Calculated properties

tetragonal PtMn3 (P-4m2, tetragonal) / r2SCAN / position of the reflectivity dip: 600 nm / reflectance at the local minimum of the reflection spectrum: 47 %
C14 Al2Hf(10-10), terminated by half a plane of Al over 2 Al and Hf2Al / r2SCAN / surface energy per unit area: 1.82 J/m2
monoclinic Pt2SnHfSe8 (P2/m, monoclinic) / r2SCAN+rVV10 / a-axis lattice constant: 6.395 Å / lattice parameter b: 3.766 Å / lattice parameter c: 11.85 Å
orthorhombic Zn4CdTe4S (Imm2, orthorhombic) / r2SCAN+rVV10 shifted to the HSE06 gap / calculated absorption onset relative to the band gap: 0.16 eV / absorption threshold for vertical transitions at α = 10 μm⁻¹: 3.27 eV / direct-transition absorption coefficient α(589 nm): 0.55 per μm / ideal PCE at 0.5 μm absorber thickness (direct transitions only): 18.4 %
FePt5 (C2/m) / r2SCAN / 46 component of the elastic stiffness tensor in Voigt notation: 15.5 GPa
monoclinic TaFeSr2O6 (P21/c, monoclinic) / r2SCAN+U / b-axis hole effective mass: 1.1 m_e / valence-band hole effective mass at an angle of 9° to a: 1.3 m_e / hole mass 9° off the ab-plane normal: 4.0 m_e
cubic PbSe2(110) (Pa-3, cubic), film thickness 7.6 Å / PBEsol / E_vac − EF: 4.67 eV
trigonal NbUAgO6 (P-31c, trigonal) / r2SCAN shifted to the HSE06 gap / ordinary index no at 589 nm (E ⊥ c): 2.48 / refractive index nc at 589 nm: 2.18
Pt2CuIn (P4/mmm) / r2SCAN / mean Bader effective charge QB of Pt: -0.65 e / mean Bader effective charge QB of Cu: 0.30 e / mean Bader effective charge QB of In: 0.99 e
o-P2O5, S_{O} defect, Wyckoff position 16b at (0.08, 0.31, 0.02), most favourable chemical potential limit for the defect / r2SCAN with HSE06 band edges (remark: further charges may be stable) / formation energy at the VBM for charge state +2: -2.57 eV / formation energy at the VBM for charge state +1: -1.34 eV / formation energy at the VBM for charge state 0: 0.53 eV
monoclinic Ba2Ta6O21Te2 (C2/m, monoclinic) / r2SCAN / magnetic moment per atom: 0.00 μB per atom
triclinic Na2SVO4F3 (P-1, triclinic), Vac_{O} (q = 0) defect (site 1 of 4), 44-atom simulation cell / PBEsol / total spin magnetic moment of the cell: 8 μ_B / largest single-site spin moment (m_max): 1.611 μ_B
Ti5Si3 (P63/mcm) / r2SCAN / K0: 148 GPa [observed: bulk modulus = 140 GPa (single crystal, Hill average of elastic constants measured by resonance)]
tetragonal CuHf2Ge2 (P4/mbm, tetragonal) / r2SCAN / magnetic moment per atom: 0.00 μB per atom
Ba2Ti4O9F2 (C2/m), F on O's site, site 4i at 0.12 0 0.35 / DD-RSH-CAM (remark: further charges may be stable) / (+/0) donor level above the valence band: 3.86 eV
monoclinic C14H14BrNO4 (P21, monoclinic) / r2SCAN+rVV10 / energy above the hull (EAH): 328 meV/atom / cohesive energy: 4.83 eV per atom / calculated density: 1.68 g cm⁻³
D019 SnMg3, T/K = 300 / r2SCAN / cubic anharmonicity of the forces at classical thermal amplitudes as a percentage of the harmonic term: 22 / percentage share of four-phonon interactions in the scattering of heat-conducting phonons: 7 / tunnelling contribution as a percentage of thermal conductivity: 17
monoclinic Ba2O2F2 (P21/c, monoclinic) / r2SCAN / energy separation between the two highest valence bands: 0.32 eV
Y(0001) on Ti-ended Ti2AlC(0001) (211 MAX structure) / r2SCAN+rVV10 / work of separation: 3.11 J/m2 / min(W_sep, 2γ_metal): 2.42 J/m2 / Young's contact angle: 0 deg / interface spacing: 2.85 Å
ZrIr3/AlGaAs2(001) Schottky contact / r2SCAN with HSE06 band edges (remark: this method failed its lab check) / Schottky barrier Φn: 0.44 eV / Schottky barrier Φp: 1.29 eV
tetragonal GaZnBaGe2 (I-4m2, tetragonal) / r2SCAN / 4p orbital population per Ga atom (occupied states): 2.2 / occupied Ga 4p band centre relative to EF: -4.41 eV / 4s orbital population per Ge atom (occupied states): 1.5 / occupied Ge 4s band centre relative to EF: -8.97 eV / 4p orbital population per Ge atom (occupied states): 3.3 / occupied Ge 4p band centre relative to EF: -3.35 eV
triclinic Nb5Ta2Ti2 (P-1, triclinic) / r2SCAN / reflectance (λ = 450 nm): 50 % / reflectance (λ = 550 nm): 49 % / reflectance (λ = 633 nm): 56 % / reflectance (λ = 650 nm): 59 %
rhombohedral CdBr2 (R-3m, rhombohedral), T/K = 300 / r2SCAN+rVV10 / median speed of the phonons responsible for heat conduction along the easiest heat-flow direction: 1.3 km/s / median τ of heat-carrying phonons along the κ_max direction: 6.1 ps
rhombohedral Y8Ge3Se3S (R-3m, rhombohedral) / r2SCAN+rVV10 / mean Bader effective charge QB of Y: 1.61 e / mean Bader effective charge QB of Ge: -2.19 e / mean Bader effective charge QB of Se: -1.56 e / mean Bader effective charge QB of S: -1.59 e
rhombohedral BiAcCa2O6 (R3, rhombohedral) / r2SCAN / electron DOS effective mass: 0.68 m_e / effective density of states in the conduction band at 300 K: 1.4e+19 cm^-3 / energy separation to the next conduction band: 3.31 eV / effective mass (holes): 3.9 m_e / hole DOS effective mass: 13 m_e / effective density of states in the valence band at 300 K: 1.2e+21 cm^-3
rhombohedral GaInZn3O6 (R3m, rhombohedral), T/K = 600 / r2SCAN / median free path ℓ of the phonons that carry heat: 49 nm / median heat-carrier speed: 2.8 km/s / median lifetime of heat-carrying phonons: 15 ps
monoclinic PdCuP2O7 (C2, monoclinic) / r2SCAN+U / formation enthalpy: -1.79 eV per atom
orthorhombic NpAgBaSe3 (Cmcm, orthorhombic) / r2SCAN+rVV10 / magnetisation μ0M: 0.28 T
LaAcCu2Ge2 (P-3m1) / r2SCAN / formation enthalpy: -0.71 eV per atom
Pb0.867Cd0.133S (Fm-3m), random alloy / HSE06 / calculated electronic band gap: 1.21 eV
Ti5Ge3 on O-terminated diamond(001) / r2SCAN with HSE06 band edges (remark: this method failed its lab check) / Schottky barrier Φn: 3.22 eV / Schottky barrier Φp: 2.08 eV
monoclinic Zn2MgK2Se4 (C2/m, monoclinic) / HSE06 / calculated smallest direct gap: 3.02 eV / calculated band gap including spin-orbit coupling: 2.93 eV